When rutile MgF2 is calculated with PBE+D3(BJ), the mean electron mass is 0.53 electron masses. We ran r2SCAN+rVV10 on tetragonal ThTiBr4Cl4 in I-4 and found that its volume is 31.1 Å³ per atom. We ran r2SCAN on hexagonal LiCaHg in P-6m2 and found that its density is 5.44 g/cm³, its cohesive energy is 1.75 eV/atom and its states at Fermi level is 0.546 per eV per atom. When trigonal AlBNP in P3m1 (under uniaxial strain of +1% in the [11-20] direction) is calculated with LDA, the volume is 11.3 Å³ per atom. When triclinic Zn4SnGeSi2N8 in P1 is calculated with PBE+D3, the volume is 11.6 Å³ per atom. When KBa2GdTe4 in I-4m2 is calculated with r2SCAN+rVV10, the energy of formation is -1.76 eV per atom. We ran PBEsol+DMFT at 600 K, paramagnetic on orthorhombic FeTaV2O8 in Imm2 (double counting: following, kelvin: 600) and found that its paramagnet's largest lasting local moment along one axis by DMFT is 4.6 μB and its largest instantaneous local moment along one axis by DMFT is 4.68 μB. When Ti2WMo3Re4 in R-3m is calculated with r2SCAN, the width of the hyperbolic range of photon energy is 0.00 eV, the chroma C* is 1, the lightness L* is 80, the redness a* is 0.00, the yellowness b* is 1 and the least plasma energy over polarisations is 4.17 eV. We ran GFN1-xTB (tight binding) on 3C-SiC in F-43m (+3% biaxial strain in the (110) plane) and found that its volume is 11.8 Å³ per atom. As measured, unstrained SiC (F-43m) has a volume of 10.35 Å³/atom (diffraction). We ran PBEsol on dhcp Al and found that its bulk modulus is 82 GPa. When Al (Fm-3m) is measured, the bulk modulus is 72 GPa (approximate value). When CeMn2O6 in P-31m is calculated with r2SCAN+U (remark: the magnetic order is undecided), the largest atomic moment is 2.56 μB, the magnetisation is 0.00 T and the lead of parallel spins over the best other order is 0.0 meV per magnetic atom. We ran r2SCAN, of the electrons alone, at long wavelengths on La3AsO4(AsO4)(N3) in P1 and found that its birefringence is 0.141 and its refractive index is 1.960. When orthorhombic HfZr3O8 in Cmmm is calculated with HSE06@PBE, the calculated smallest direct gap is 5.445 eV. We ran PBEsol on rhombohedral GaAlN2 in R-3m and found that its volume is 8.8 Å³ per atom. We ran r2SCAN on cubic Tl2MgO4 in Fd-3m and found that its density is 8.41 g/cm³, its energy above competing phases is 86 meV/atom and its cohesive energy is 3.79 eV/atom. We ran r2SCAN+D4 on triclinic Zr4O2N3F3 in P1 and found that its density is 5.55 g/cm³ and its energy above competing phases is 19 meV/atom. We ran PBEsol+DMFT at 600 K on trigonal Co3O5Cl in P31m (double counting: following, kelvin: 600) and found that its magnetic ions' share of the states at the poorer edge of the gap by DMFT, taken as 0 if there is no gap or a wide band sets it is 0.0 %. When hexagonal ScRuP in P-62m is calculated with r2SCAN, for the best-conducting or the mean polarisation, the photon energy at which transitions between bands give an ε2 of 1 for the best-conducting or the mean polarisation is 0.38 eV and the energy of the lowest plasmon for the best-conducting or the mean polarisation is 20.38 eV. When AlB2-type NbB2 is calculated with PBEsol, the elastic constant C13 is 196.2 GPa, the elastic constant C33 is 461.5 GPa, the elastic constant C44 is 238.9 GPa, the Drude plasma energy (mean over directions) is 8.505 eV, the Drude plasma energy (in the basal plane) is 8.373 eV and the Drude plasma energy (along c) is 8.765 eV. When tetragonal Ta4NiBe in I422 is calculated with r2SCAN, the bulk modulus is 213 GPa. When tetragonal K2HgO2 in I4/mmm is calculated with PBEsol (remark: without LO-TO splitting), the top optical phonon is 615 cm⁻¹. When NbCo2Al in P4/mmm (on the lattice of NbRu2Al) is calculated with PBEsol, the lowest optical phonon at the zone centre (negative if imaginary) is 138.9 cm⁻¹. We ran PBE+D3(BJ) on A7 Sb (under an applied pressure of 0.5 GPa) and found that its volume is 30.1 Å³ per atom. Experimentally, Sb (R-3m) at ambient pressure has a volume of 29.96 Å³/atom (4 K, diffraction). We ran LDA on TiPdGe in F-43m and found that its calculated smallest direct gap is 1.546 eV. We ran r2SCAN on hexagonal ThNiRhH in P-6m2 (remark: the magnetic order is undecided) and found that its net moment is 0.00 μB per atom. When orthorhombic NbMoO4 in Cmmm is calculated with r2SCAN+U, the density is 5.85 g/cm³. We ran r2SCAN on hexagonal Ba3Al4Ge2 in P-62m and found that its net moment is 0.00 μB per atom. We ran PBE on orthorhombic Ti2Pd4Ge3 in Amm2 and found that its volume is 15.9 Å³ per atom. We ran PBEsol on tetragonal BePd2 in I4/mmm and found that its bulk modulus is 194 GPa. We ran MACE-MPA-0 (machine-learned potential) on In2AlP2As in P3m1 and found that its elastic constant C44 is 23.63 GPa, its Poisson's ratio (Hill average) is 0.319, its Vickers hardness (empirical estimate) is 4.220 GPa, its longitudinal speed of sound in a polycrystal is 4.961 km/s, its transverse speed of sound in a polycrystal is 2.556 km/s and its elastic Debye temperature is 289.7 K. When BaSr2Hf2O7 in I4/mmm is calculated with PBE0, the net moment is 0.00 μB per atom. When GeGa4Te7 in P-3m1 is calculated with r2SCAN+rVV10, the volume is 27.2 Å³ per atom.